formula	symmetry	system	method	remark	result	measured
orthorhombic Sr₂NbN₃	Cmc2₁, no. 36	-	r2SCAN	-	calculated EP at the smallest direct gap 0.05 eV	-
K2HfI6	C2/m	-	r2SCAN+rVV10	-	D_calc 4.62 g cm⁻³; energy relative to the most stable decomposition products 16 meV per atom; crystal binding energy relative to isolated atoms 3.26 eV/atom	-
CsNaTiO3	Cmcm	-	r2SCAN	-	volume 15.8 Å³ per atom	-
orthorhombic vanadium(V) oxide	Fdd2, no. 43	-	HSE06	-	calculated Eg 4.34 eV	V2O5 (Pmmn): band gap = 2.1 eV
Sn2P2S6	Pc	-	HSE06	-	calculated Eg 2.58 eV	-
wurtzite zinc telluride	P6₃mc, no. 186	-	HSE06@PBE	-	calculated Eg 2.25 eV	ZnTe (P63mc): band gap = 2.3 eV (nanostructure, micro-photoluminescence of single nanowires at room temperature)
rhombohedral ordered Si₀.₅Ge₀.₅	R3̄m, no. 166	-	PBEsol	-	directional harmonic mean hole mass ⟨1/mh*⟩⁻¹ 0.101 m_0	-
indium monoselenide	-	freestanding sheet, bilayer, one layer rotated by 180°, Se at the hollow site	PBE+D3(BJ)	-	interlayer binding energy of the bilayer 0.300 J/m²	-
tetragonal GeZrO₄	P4̄m2, no. 115	-	HSE06@PBE	-	calculated smallest direct gap 2.336 eV	-
hexagonal rubidium antimonide	-	-	PBEsol	-	D_calc 3.295 g cm⁻³; average distance from each atom to its closest neighbor 3.663 Å; a 6.288 Å; unit-cell parameter c 11.13 Å; mean first-shell distance at the Rb site 3.989 Å	a = 6.28, c = 11.18 Å (powder, X-ray diffraction); Rb3Sb (cubic): density = 3.64 g/cm³ (X-ray density)
trigonal NaCuMnTe₂	P3m1, no. 156	-	r2SCAN	-	net magnetization 0.00 μB/atom	-
BiPdTe	P-3m1	-	LDA	-	D_calc 10.04 g cm⁻³; Fermi-level density of states 0.43 per eV per atom	BiPdTe (michenerite, P213): density = 10 g/cm³ (X-ray density, approximate)
orthorhombic TlBi₃O₄Cl₂	Amm2, no. 38	-	r2SCAN	-	D_calc 7.97 g cm⁻³; energy relative to the most stable decomposition products -1 meV per atom; crystal binding energy relative to isolated atoms 3.61 eV/atom	-
Ag3(SeO4)Cl	P-43m	-	r2SCAN	-	net magnetization 0.00 μB/atom	-
triclinic Lu₂HfO₅	P1̄, no. 2	-	r2SCAN	-	energy relative to the most stable decomposition products 16 meV per atom	-
InAlN2	R-3m	-	LDA	-	bulk elastic modulus 228 GPa	-
orthorhombic MgH(BH₄)	P2₁2₁2₁, no. 19	-	DD-RSH-CAM	-	calculated smallest vertical gap relative to the band gap Eg, both from DD-RSH-CAM 0.00 eV	-
orthorhombic Na₂MgF₄	Pbca, no. 61	-	r2SCAN+rVV10	-	calculated Eg 7.35 eV	-
tetragonal ordered AlAs₀.₅Sb₀.₅	P4̄m2, no. 115	under biaxial strain of +1.5% in the (001) plane, other dimensions fixed	PBE	-	directional harmonic mean hole mass ⟨1/mh*⟩⁻¹ 0.184 m_0	-
cubic YPt₂In	Fm3̄m, no. 225	-	r2SCAN	-	D_calc 12.76 g cm⁻³; energy relative to the most stable decomposition products 84 meV per atom; crystal binding energy relative to isolated atoms 5.45 eV/atom; Fermi-level density of states 0.41 per eV per atom	-
cubic zinc chromite	Fd3̄m, no. 227	-	r2SCAN+U	-	net magnetization 0.00 μB/atom	-
monoclinic Th₂RhAu	P2₁/m, no. 11	-	r2SCAN	-	α²F-weighted log-average phonon energy from r2SCAN 7.2 meV; London magnetic penetration depth of the defect-free crystal from r2SCAN 73 nm; intrinsic coherence length ξ0 from r²SCAN 413 nm; product λ⟨ω²⟩ of EPC constant and mean square phonon frequency 44 meV²	-
orthorhombic CsNaAu₂Te₂	Ibam, no. 72	-	r2SCAN	without LO-TO splitting	highest-frequency Γ mode without LO–TO splitting 207 cm-1	-
monoclinic AgMoO₂F₄	P2/m, no. 10	-	r2SCAN+U	-	largest atomic magnetic moment 0.35 μ_B; μ0M 0.00 T; ferromagnetic stabilization energy relative to the lowest competing magnetic order -26 meV per magnetic atom	-
triclinic Rb₂Tl₈S₅	P1, no. 1	-	r2SCAN+rVV10	-	calculated minimum direct energy gap 0.86 eV	-
orthorhombic Li₂GeI₄	Cmcm, no. 63	NM calculation	r2SCAN	-	formation energy from the elements -0.89 eV/atom	-
ScAlN2	P4/mmm	+3.6% uniaxial strain along [110]	PBEsol	-	a 3.079 Å; unit-cell parameter c 4.274 Å; D_calc 4.101 g cm⁻³; average distance from each atom to its closest neighbor 2.130 Å; shortest Al–neighbor distance in the first coordination shell 2.130 Å; maximum distance from Al to its first-shell neighbors 2.223 Å	-
elpasolite K₂NaCrF₆	-	-	r2SCAN	-	magnetization μ_0M (r2SCAN) 0.25 T	-
orthorhombic Ca₂Pt₃	Immm, no. 71	-	r2SCAN	-	energy relative to the most stable decomposition products -3 meV per atom; Fermi-level density of states 0.28 per eV per atom	-
YSbI6	R3	sheet, 2 layers	PBE+D3(BJ)	-	conduction band minimum below the vacuum level 3.52 eV	-
orthorhombic SrMg₄Zn	Cmcm, no. 63	-	PBEsol	-	line resistivity at 8 nm linewidth and 300 K (square cross-section) 16.6 micro-ohm cm	-
rhombohedral MnIn₂GaO₆	R3m, no. 160	-	r2SCAN	-	D_calc 6.49 g cm⁻³; crystal binding energy relative to isolated atoms 4.74 eV/atom	-